Calculated properties

Crystal & Symmetry & Case & Method & Remark & Result & observed \\
\hline
F$_5$IrNa & No. 15 & - & r2SCAN meta-GGA & - & magnetization M 0.00 μB per atom & - \\
Be$_4$S$_5$Se$_3$Zn$_4$ & No. 156 & - & r2SCAN meta-GGA & - & wavenumber of the lowest-lying optical phonon at the Brillouin zone centre (negative if imaginary) 35.67 cm⁻¹; Tr(κ$_L$)/3 at 300 K 15.08 W/m·K; lattice thermal conductivity perpendicular to the c axis at 300 K 17.79 W/m·K; mean phonon thermal conductivity κ$_{ph}$ at 300 K, excluding phonon-isotope scattering 16.28 W/m·K & - \\
BaNpO$_6$Tb & No. 163 & - & r2SCAN shifted to the HSE06 gap & 4f levels left out & E$_{onset}$ (direct absorption, α = 1/μm) 3.27 eV; calculated absorption edge offset above E$_g$ 0.07 eV; E$_{onset}$ (direct absorption, α = 10/μm) 4.23 eV; direct absorption coefficient at 589 nm 0.00 per μm; photovoltaic efficiency limit of a 0.5 μm film from direct optical transitions 1.9 % & - \\
L12 Rh$_3$Ta & - & -2.4% uniaxial strain along [001] & r2SCAN meta-GGA & without LO-TO splitting & maximum zone-center phonon frequency (no LO-TO splitting) 237 cm⁻¹ & - \\
SrAu3In3 & Pmmn & - & r2SCAN meta-GGA & - & mean Sr Bader volume 19.9 Å³; mean Au Bader volume 26.9 Å³; mean In Bader volume 21.2 Å³ & - \\
Ta$_5$Ti & No. 11 & - & r2SCAN meta-GGA & - & electronic density of states N(E$_F$) with SO coupling 1.42 per eV per atom; E$_{coh}$ with spin-orbit coupling 7.00 eV atom⁻¹ & - \\
LiBe2GaSe4 & I-42m & - & r2SCAN+rVV10 & - & magnetization M 0.00 μB per atom & - \\
Ti8CN7 & Fm-3m & - & r2SCAN meta-GGA & - & rate of change of the top mode's frequency with pressure 2.9 cm-1/GPa; mode Grüneisen parameter γ(ω$_{max}$) 1.25; smallest Gruneisen parameter of phonon modes at 50 cm-1 and above 1.18; B 292 GPa & - \\
C$_2$F$_{14}$LiP & No. 2 & - & r2SCAN+rVV10 & - & density 2.51 g/cm3; E$_{hull}$ (compound itself excluded from the hull) 29 meV/atom; cohesive energy E$_c$ 4.27 eV atom⁻¹ & - \\
film of bcc W (110) on monoclinic LaNbO$_4$ (010) & - & - & r2SCAN+rVV10 & - & d$_{min}$ (film–substrate) 2.06 angstrom; potential step due to the interface dipole 1.65 eV & - \\
Ba$_2$LaO$_6$Ta & No. 148 & +1.5% uniaxial strain along [1-100], other dimensions held & G0W0+BSE & doubtful & binding energy E$_{bind}$ of the lowest momentum-direct exciton 0.637 eV; refractive index n at 589 nm with electron-hole interaction 2.208 & - \\
(100) BiS$_3$Sb surface & No. 62 & outermost layer S, subsurface Sb, from the bulk band edges & HSE06 hybrid DFT & - & surface ionization energy 5.97 eV & - \\
ZrTe3 & P21/m & - & PBEsol+SOC & - & energy below which phonons contribute half of the electrical resistivity at 77 K 10 meV & - \\
Ta12V & R-3m & - & r2SCAN meta-GGA & - & ε$_2$ at 3 eV excluding the intraband (Drude) term 19; ε$_2$ at 5 eV excluding the intraband (Drude) term 10 & - \\
Br$_2$SSr$_2$ & No. 12 & - & r2SCAN+rVV10 & - & volume 32.4 Å^3/atom & - \\
α-BaCu$_2$Se$_2$ & - & +1.2% biaxial strain in the (001) plane & M06-HF & - & calculated energy gap 6.92 eV & unstrained BaCu2Se2 (Pnma): band gap 1.63 eV (diffuse reflectance) \\